DFT results

alpha-MnAs (P63/mmc) by PBE => mass density 6.76 g/cm3, ΔE vs. competing phases 36 meV/atom, atomization energy per atom 3.65 eV atom⁻¹, D(EF) 0.69 per eV per atom [expt.: density 6.3 g/cm³]
Mn₄NI₅ (I4̄, tetragonal) by r²SCAN+U+rVV10 => mass density 4.48 g/cm3, ΔE vs. competing phases 133 meV/atom
Mn3F8 (P-1) by r²SCAN+U => mass density 3.80 g/cm3, ΔE vs. competing phases 35 meV/atom
W₂B₇ (P321, trigonal) by r2SCAN => mass density 9.41 g/cm3, ΔE vs. competing phases 256 meV/atom, atomization energy per atom 6.61 eV atom⁻¹, D(EF) 0.19 per eV per atom
Cs₂TeSe₄ (Cmcm, orthorhombic) by r²SCAN+rVV10 => mass density 4.82 g/cm3, ΔE vs. competing phases -14 meV/atom, atomization energy per atom 2.90 eV atom⁻¹
LaAgCs₂F₆ (Fm3̄m, cubic) by r2SCAN => mass density 4.89 g/cm3, ΔE vs. competing phases 58 meV/atom, atomization energy per atom 4.49 eV atom⁻¹
HfIn₂Cl₆ (Fm3̄m, cubic) by r²SCAN+rVV10 => mass density 4.26 g/cm3, ΔE vs. competing phases -52 meV/atom, atomization energy per atom 3.91 eV atom⁻¹
NiFe₄P (P3m1, trigonal) by r2SCAN => mass density 7.71 g/cm3, ΔE vs. competing phases 98 meV/atom, atomization energy per atom 4.58 eV atom⁻¹, D(EF) 0.31 per eV per atom
Ba3SrNd2Zn12 (Imm2) by r2SCAN => mass density 5.85 g/cm3, D(EF) 0.733 per eV per atom
PtTe2 (P-3m1) by PBEsol => mass density 10.30 g/cm3, average distance from each atom to its closest neighbor 2.695 Å, lattice parameter a 4.047 Å, lattice parameter c 5.119 Å, mean distance between the platinum site and the 6 closest atoms 2.695 Å [expt.: density 10.16 g/cm³ (moncheite), a = 4.025, c = 5.224 Å (trigonal 1T (CdI2 type), single crystal, X-ray diffraction)]
ZnGeO3 (R3m) by r2SCAN => mass density 5.93 g/cm3, ΔE vs. competing phases 210 meV/atom, atomization energy per atom 4.34 eV atom⁻¹
SbOF (antimony(III) oxide fluoride) (Ibam, orthorhombic) by PBE => mass density 5.92 g/cm3, ΔE vs. competing phases 121 meV/atom, atomization energy per atom 3.98 eV atom⁻¹
NiVP (P4/nmm, tetragonal) by PBEsol => mass density 6.81 g/cm3, D(EF) 0.60 per eV per atom
AlFe₄Sc₃Ge (I2₁2₁2₁, orthorhombic) by r2SCAN => mass density 5.45 g/cm3, ΔE vs. competing phases 72 meV/atom, atomization energy per atom 4.60 eV atom⁻¹, D(EF) 0.48 per eV per atom
TmDyCO (R3m, rhombohedral) by r2SCAN => mass density 10.09 g/cm3, D(EF) 0.027 per eV per atom
Li₅Ge₂ (Immm, orthorhombic) by PBE => mass density 2.35 g/cm3, ΔE vs. competing phases 110 meV/atom, atomization energy per atom 2.47 eV atom⁻¹, D(EF) 0.23 per eV per atom
HfCoGe (P-62m) by r2SCAN => mass density 11.31 g/cm3, ΔE vs. competing phases -70 meV/atom, atomization energy per atom 5.62 eV atom⁻¹, D(EF) 0.24 per eV per atom
W₃NbB₄ (P4/mmm, tetragonal) by r2SCAN => mass density 12.66 g/cm3, ΔE vs. competing phases 228 meV/atom, atomization energy per atom 7.17 eV atom⁻¹, D(EF) 0.43 per eV per atom
MnMoW₂B₄ (Pmm2, orthorhombic) by r2SCAN => mass density 11.74 g/cm3, ΔE vs. competing phases 8 meV/atom, atomization energy per atom 6.63 eV atom⁻¹, D(EF) 0.30 per eV per atom
KIO₂F₂ (potassium difluorodioxoiodate) (Pca2₁, orthorhombic) by r2SCAN => mass density 3.75 g/cm3, ΔE vs. competing phases 12 meV/atom, atomization energy per atom 3.13 eV atom⁻¹
ScY₂P₃ (P3̄m1, trigonal) by r2SCAN => mass density 4.06 g/cm3, ΔE vs. competing phases 19 meV/atom, atomization energy per atom 5.53 eV atom⁻¹, D(EF) 0.09 per eV per atom
Ca₃Li₂N₆ (P6₃/mcm, hexagonal) by r²SCAN+rVV10 => mass density 2.70 g/cm3, ΔE vs. competing phases 82 meV/atom, atomization energy per atom 4.14 eV atom⁻¹, D(EF) 0.24 per eV per atom
SnPbTl₂Te₄ (I4̄2m, tetragonal) by r²SCAN+rVV10 => mass density 7.60 g/cm3, ΔE vs. competing phases 24 meV/atom, atomization energy per atom 3.00 eV atom⁻¹
MnNb2S4 (Pnnm) by r²SCAN+rVV10 => mass density 4.99 g/cm3, ΔE vs. competing phases -37 meV/atom, atomization energy per atom 5.51 eV atom⁻¹ [expt.: Mn0.5NbS2 (alloy, hexagonal): density 4.71 g/cm³]